Simulation summary

Q: What does r²SCAN give for Ga2SiS (space group I-42d)?
A: The root-mean-square displacement of Ga along one axis at 0 K is 0.045 Å, the root-mean-square displacement of Si along one axis at 0 K is 0.050 Å and the root-mean-square displacement of S along one axis at 0 K is 0.050 Å.

As measured, WO2 (MoO2 type, monoclinic, P21/c) has a density of 10.82 g/cm³ (X-ray).
Q: What does r²SCAN give for orthorhombic WO₂ (space group Pbcn)?
A: The mass per unit volume is 10.87 g/cm3, the avg. NN distance rNN is 2.003 Å, the unit-cell parameter a is 4.905 Å, the b is 5.697 Å, the lattice parameter c is 4.718 Å and the avg. NN distance at the W site (6 neighbors) is 2.028 Å.

Q: What does r²SCAN give for triclinic Yb₄Pb₃O₁₂ (space group P-1)?
A: The volume is 13.5 Å^3/atom.

Task: estimate the r²SCAN + SOC result for negative charge carriers (e⁻) in monoclinic Al₇GaN₈ (space group Cm).
Answer: peak relaxation-time-normalized power factor at 300 K 2.3 ×10¹⁰ W/(m K² s), peak relaxation-time-normalized power factor at 600 K 6.2 ×10¹⁰ W/(m K² s) and peak relaxation-time-normalized power factor at 900 K 11 ×10¹⁰ W/(m K² s)

Q: What does PET-OMat-S (machine-learned potential) give for HfFeIrGa (space group F-43m)?
A: The longitudinal sound speed in the polycrystalline material is 4.702 km s⁻¹, the polycrystalline shear wave velocity is 2.511 km s⁻¹ and the θD from the mean sound velocity is 340.0 K.

Task: estimate the r²SCAN result for cubic CrSrNaH₆ (space group F-43m).
Answer: shortest Cr–H distance 1.71 Å, shortest Na–H distance 2.65 Å and shortest Sr–H distance 2.65 Å

Task: estimate the r²SCAN + SOC result for Sc4ZrCo5 (space group P4/mmm).
Answer: net spin magnetization 0.13 T

Task: estimate the r²SCAN result for orthorhombic Rh₆Mg₅As (space group Immm).
Answer: imaginary part of the dielectric constant due to interband transitions at 0.5 eV 46, imaginary part of the dielectric constant due to interband transitions at 0.75 eV 31, imaginary part of the dielectric constant due to interband transitions at 1 eV 29, imaginary part of the dielectric constant due to interband transitions at 1.25 eV 19, imaginary part of the dielectric constant due to interband transitions at 1.5 eV 19 and imaginary part of the dielectric constant due to interband transitions at 2 eV 17

Q: What does r²SCAN+U give for orthorhombic NiZnF₄ (space group Cmmm)?
A: The Pugh's ductility index (B/G) is 2.99, the vl is 5.99 km s⁻¹, the transverse sound velocity is 2.88 km s⁻¹, the average sound velocity is 3.24 km s⁻¹, the ΘD is 430 K and the lower limit of lattice thermal conductivity is 1.3 W/(m K).

Q: What does r²SCAN give for trigonal CoIrLaO₆ (space group P312)?
A: The D(E) averaged from about 0.2 eV below to about 0.2 eV above EF is 0.147 states/eV per atom, the spin polarization near the Fermi level is 0.11 % and the largest on-site spin moment is 1.140 μB.

Task: estimate the r²SCAN+rVV10 result for monoclinic SnLa₆Ge₂Te₃ (space group C2/m).
Answer: bare plasma frequency ωpl 1.07 eV, r.m.s. Fermi speed 3.71 ×10⁵ m/s, electrical resistivity times electron MFP 171 ×10⁻¹⁶ Ω m², plasma frequency along the direction where it is lowest 1.00 eV, largest principal value of ωp 1.17 eV and ρ0λ along the best axis 152 ×10⁻¹⁶ Ω m²

Q: What does r²SCAN give for monoclinic Pb₈S₃Se₃Te₂ (space group Pm)?
A: The unit-cell parameter a is 7.566 Å, the b is 4.372 Å and the lattice parameter c is 14.55 Å.

Task: estimate the vdW-DF3-opt2 result for tetragonal BeCd₄Te₅ (space group I-4).
Answer: mass per unit volume 5.71 g/cm3 and signed distance to the hull of all other phases (positive above) 11 meV/atom

Task: estimate the r²SCAN+rVV10 result for tetragonal In₁₃Ca₂Sb (space group P4/mmm).
Answer: magnetic moment per atom 0.00 Bohr magnetons per atom

Q: What does r²SCAN give for the (011) facet of monoclinic ZrSe₂O₆ (space group P2₁/c) (terminated by O over Se and O)?
A: The change in distance of the outermost O atoms from the slab midplane on relaxation is -0.25 Å.

Task: estimate the HSE06 result for an O atom occupying a F lattice site (O_{F}) (next to 1 Co and 2 Mg) in orthorhombic CoMgF₄ (space group Cmmm) (doped with 6.25% oxygen and biaxially strained by +1% in the (001) plane (tetragonal {001})) (remark: doubtful).
Answer: computed maximum gap around the Fermi energy 2.522 eV

Q: What does HSE06 give for a missing Mg atom (v_{Mg}) in orthorhombic CdMgTe₂ (space group Pmn2₁) (remark: further charges may be stable)?
A: The (+2/0) defect level above the top of the valence band is 0.47 eV, the (+2/0) defect level below the bottom of the conduction band is 1.88 eV, the (0/−2) defect level above the top of the valence band is 0.83 eV and the (0/−2) defect level below the bottom of the conduction band is 1.52 eV.

Q: What does r²SCAN give for trigonal GaYTeO₆ (space group P-31c)?
A: The electron Fröhlich coupling constant is 1.98, the Eb (electron polaron) is 138 meV, the conduction-band polaron mass is 0.72 m0 and the mean polar LO phonon energy is 68 meV.

Q: What does r²SCAN+rVV10 give for triclinic CuNaCl₃ (space group P-1)?
A: The energy above the convex hull is 36 meV/atom, the E_coh per atom is 3.15 eV atom⁻¹ and the mass per unit volume is 2.86 g/cm3.

Task: estimate the r²SCAN result for tetragonal ZnSrBa (space group I4mm).
Answer: bare plasma frequency ωpl 3.21 eV, r.m.s. Fermi speed 4.81 ×10⁵ m/s, electrical resistivity times electron MFP 24.2 ×10⁻¹⁶ Ω m², plasma frequency along the direction where it is lowest 2.94 eV, largest principal value of ωp 3.34 eV and ρ0λ along the best axis 21.6 ×10⁻¹⁶ Ω m²

Q: What does HSE06 give for a Cl atom occupying an O lattice site (Cl_{O}) in triclinic RbH₂I₃O₉ (space group P1) (Wyckoff position 1a (0.0, 0.58, 0.06))?
A: The (+1/0) defect level above the top of the valence band is 2.66 eV, the (+1/0) defect level below the bottom of the conduction band is 2.18 eV, the (0/−1) defect level above the top of the valence band is 2.72 eV and the (0/−1) defect level below the bottom of the conduction band is 2.12 eV.

Q: What does DD-RSH-CAM give for interstitial Ta (Taᵢ) in orthorhombic TaScO₄ (space group Pnc2)?
A: The (+2/+1) defect level above the top of the valence band is 4.97 eV, the (+2/+1) defect level below the bottom of the conduction band is 1.39 eV, the (+1/0) defect level above the top of the valence band is 5.08 eV, the (+1/0) defect level below the bottom of the conduction band is 1.28 eV, the (0/−1) defect level above the top of the valence band is 5.59 eV and the (0/−1) defect level below the bottom of the conduction band is 0.77 eV.

Q: What does r²SCAN with HSE06 band edges give for a Ni atom occupying a Hf lattice site (Ni_{Hf}) in tetragonal perovskite HfSrO₃ (remark: further charges may be stable; The perfect crystal gains by a distortion that a defect or a carrier set off in another calculation, so it is probably unstable at 0 K, and these numbers are for the undistorted form)?
A: The ZPL position for electron capture by a center of charge -1 is 3.66 eV, the lattice reorganization energy λ (e⁻ capture, initial q = -1) is 1.18 eV, the ⟨ħω⟩ (e⁻ capture, initial q = -1) is 74 meV, the lower bound on the HR factor for electron capture at charge -1 is 16.0, the classical ΔEb for nonradiative electron capture at charge -1 is 1.30 eV and the photoluminescence peak energy for radiative recombination of a conduction-band electron with the defect in charge state -1 is 2.48 eV.

In the lab, ThB6 (Pm-3m) shows a volume of 9.94 Å³/atom (diffraction).
Task: estimate the r²SCAN result for cubic ThB₆ (space group Pm-3m).
Answer: volume 9.9 Å^3/atom